Calculated properties

crystal & symmetry & system & functional & remark & result & experimental value \\
\hline
LiDyGe & P6̄2m & free holes & r²SCAN with spin–orbit coupling & The undoped crystal's own electrons and holes change the coefficient by 10 μV/K or more up to 10²⁰ per cm³ at 300 K, up to 10²⁰ at 600 K and up to 10²¹ at 900 K, and the second set's often at heavier doping and lower temperature too. Those values, of which some even have their sign reversed, hang on the overlap, and on giving electrons and holes the same relaxation time. r2SCAN can close a real gap. In the DFT code and without spin-orbit coupling, HSE06 gives these bands no gap & Seebeck coefficient α for a doping density of 1e+18/cm³ at 900 K -27 uV/K; Seebeck coefficient α for a doping density of 1e+19/cm³ at 900 K -25 uV/K; Seebeck coefficient α for a doping density of 1e+20/cm³ at 900 K 3 uV/K; Seebeck coefficient α for a doping density of 1e+21/cm³ at 900 K 94 uV/K & - \\
CaRh₂B₂ & Fddd & free holes & HSE06 with spin–orbit coupling & - & max. power factor/τ (T = 300 K) 0.93 ×10¹⁰ W/(m K² s); max. power factor/τ (T = 600 K) 5.6 ×10¹⁰ W/(m K² s); max. power factor/τ (T = 900 K) 13 ×10¹⁰ W/(m K² s) & - \\
manganese silicon telluride & P3̄1c & neutral antisite Te on the Si sublattice, simulation box of 44 atoms & r²SCAN & not the ground state & average outward displacement of the defect's nearest neighbors 0.302 Å; maximum atomic displacement in the host lattice 0.485 Å & - \\
cubic zinc monosulfide & - & sulfur divacancy & HSE06 & - & binding energy (V_S (q = +2) + V_S (q = +2) -> (V_S–V_S) (q = +4), positive if bound) -1.68 eV; binding energy (V_S (q = 0) + V_S (q = +2) -> (V_S–V_S) (q = +2), positive if bound) 0.40 eV; binding energy (V_S (q = 0) + V_S (q = 0) -> (V_S–V_S) (q = 0), positive if bound) 0.35 eV; binding energy (V_S (q = -1) + V_S (q = -1) -> (V_S–V_S) (q = -2), positive if bound) 0.80 eV & - \\
Sr₆PtZn₂ & P2₁/c & - & r²SCAN & - & total DOS at the Fermi energy calculated with SOC 0.69 per eV per atom & - \\
SrPbTi₂O₆ & P1̄ & - & HSE06 & - & computed max. energy gap near EF 3.950 eV; computed electronic gap between occupied and empty levels 3.950 eV & Pb0.5Sr0.5TiO3 (alloy): optical gap 3.55 eV (film) \\
KBaOsO₄ & I4mm & - & r²SCAN & - & electron effective mass in the ab plane 0.56 mₑ & - \\
Sr₂MgGa₃ & Fmmm & - & r²SCAN & - & Fermi-level density of states 0.39 per eV per atom & - \\
Cs2Ag2TiS4 & P42/mcm & - & B3LYP & - & lattice parameter a 6.249 Å; length of lattice vector c 14.185 Å & a = 6.024, c = 13.566 Å (153 K, X-ray diffraction) \\
Mg3CaO4 & Pmmm & - & PBEsol & - & lowest zone-centre optic mode frequency (negative when imaginary) 156.7 cm⁻¹; average κL at 300 K 11.32 W/(m K); directionally averaged lattice thermal conductivity at 300 K without isotope scattering 11.47 W/(m K) & - \\
TiGeSe₆ & C2/m & - & r²SCAN+rVV10 & - & C11 34.4 GPa; C12 13.9 GPa; C13 11.1 GPa; C22 127 GPa; C23 19.1 GPa; C33 55.0 GPa & - \\
Bi₂GeSe₄ & R3m & - & r²SCAN with spin–orbit coupling & The undoped crystal's own electrons and holes change the coefficient by 10 μV/K or more up to 10¹⁹ per cm³ at 300 K, up to 10²⁰ at 600 K and up to 10²⁰ at 900 K, and the second set's often at heavier doping and lower temperature too. Those values, of which some even have their sign reversed, hang on the overlap, and on giving electrons and holes the same relaxation time. r2SCAN can close a real gap. HSE06 gives these bands a gap of 0.03 eV & S (undoped, τ ∝ 1/DOS, 300 K) 10 uV/K; S (undoped, τ ∝ 1/DOS, 600 K) -35 uV/K; S (undoped, τ ∝ 1/DOS, 900 K) -49 uV/K & - \\
Ta₆MoFe & I4/mmm & - & r²SCAN & - & magnitude of the Fe spin magnetic moment with spin-orbit coupling 1.66 μB & - \\
SrPtAuBi₂ & P2₁/m & - & r²SCAN+rVV10 & - & 4d-projected local density of states at the Fermi level per eV per strontium atom 0.21; 5d-projected local density of states at the Fermi level per eV per platinum atom 0.25; 5d-projected local density of states at the Fermi level per eV per gold atom 0.075; 6s-projected local density of states at the Fermi level per eV per bismuth atom 0.037; 6p-projected local density of states at the Fermi level per eV per bismuth atom 0.40 & - \\
caesium tin iodide & Pnma & - & r²SCAN shifted to the HSE06 gap with spin–orbit coupling & - & n∞ 2.66; ε∞ 7.06; optical constant n at 589 nm 3.15; Δn (long-wavelength limit) 0.157; optical anisotropy Δn (589 nm) 0.180; direct optical absorption onset E_onset at 1 μm⁻¹ 0.75 eV & - \\
C₁₃H₉AgN₄O₃ & Cc & - & r²SCAN+rVV10 & - & electron effective mass me* along the b direction 0.64 mₑ; effective electron mass in the c direction 2.0 mₑ; electron effective mass perpendicular to the bc plane 17 mₑ & - \\
dipraseodymium trioxide & Ia3̄ & - & r²SCAN & - & Bader volume averaged over Pr sites 18.6 Å3; Bader volume averaged over O sites 17.3 Å3 & - \\
DyRu₂Si₂ & I4/mmm & isolated Zr solute atom & r²SCAN & it replaces Dy; with a chemical potential of -2.26 eV for the replaced atom & ΔH_sol (elemental solute reference) -1.46 eV & - \\
MgZnSn₂As₄ & I4̄ & - & r²SCAN+rVV10 and r²SCAN & signs depend on the cell's orientation & piezoelectric tensor component e14 0.03 C/m²; piezoelectric tensor component e15 0.02 C/m²; piezoelectric tensor component e31 0.00 C/m²; piezoelectric tensor component e36 -0.02 C/m² & - \\
platinum(IV) selenide & R3̄m & - & r²SCAN and r²SCAN+rVV10 & - & ε∞ 17.8; ionic dielectric constant 0.95; index of refraction 4.22; birefringence 1.041; reflectance in the transparent region below the gap 0.380; αe 13.4 Å³ per formula unit & - \\
Tl₂Hg₃Te₄ & C2/c & - & r²SCAN & - & crystal cohesive energy 1.89 eV atom⁻¹ & - \\
TiPt₂S₃Se₃ & Cm & with the lattice vectors of HfPt₂S₃Se₃ & HSE06+D3(BJ) & - & computed band-gap energy 1.01 eV & - \\
HgGa₂SeS₃ & P1 & - & r²SCAN & - & Bader volume averaged over Hg sites 24.7 Å3; Bader volume averaged over Ga sites 13.1 Å3; Bader volume averaged over Se sites 30.7 Å3; Bader volume averaged over S sites 28.1 Å3 & - \\
Ba₄ZnTiTa₂O₁₂ & I4₁/amd & - & r²SCAN & - & electron effective mass 1.90 mₑ & - \\
CaRu₂SiP & I4mm & - & r²SCAN & - & volume-normalized absorption cross section of a small nanosphere in water (400–700 nm) 17 μm²/μm³; volume-normalized absorption cross section of a small nanosphere in water (700–1350 nm) 8.0 μm²/μm³ & - \\
Mg₃Rh₂In & Cmmm & - & r²SCAN & - & wavelength of the reflectance dip 420 nm; reflectance at the dip 39 % & - \\
Hf2Sn2Ge4SO15 & Cm & far pair & mBEEF & - & computed max. energy gap near EF 1.469 eV; computed electronic gap between occupied and empty levels 1.469 eV & - \\
lanthanum copper oxyselenide & P4/nmm & (001) face, terminated by a half-occupied layer of Cu, with Se beneath & r²SCAN & - & empty surface state depth below EC 0.18 eV; direction-averaged surface stress (tensile positive) -0.9 N/m & - \\
LaYRu₂Si₂ & P4mm & - & r²SCAN & - & bulk modulus B0 86 GPa & - \\
Zr₃TaNi₂ & Fmm2 & - & r²SCAN & - & Drude plasma frequency 3.04 eV; root-mean-square Fermi velocity 2.76 ×10⁵ m/s; ρλ 15.8 ×10⁻¹⁶ Ω m²; lowest Drude plasma frequency 2.79 eV; Drude plasma energy (maximum over directions) 3.25 eV; resistivity–mean free path product along the best axis 13.8 ×10⁻¹⁶ Ω m² & - \\
Fe2MnGe & Fm-3m & (100) surface & r²SCAN & - & specific surface energy 1.70 J m-2 & - \\
Nb₆AlTe & Pm3̄ & - & r²SCAN & - & electrical resistivity at 300 K 180.0 μΩ·cm & - \\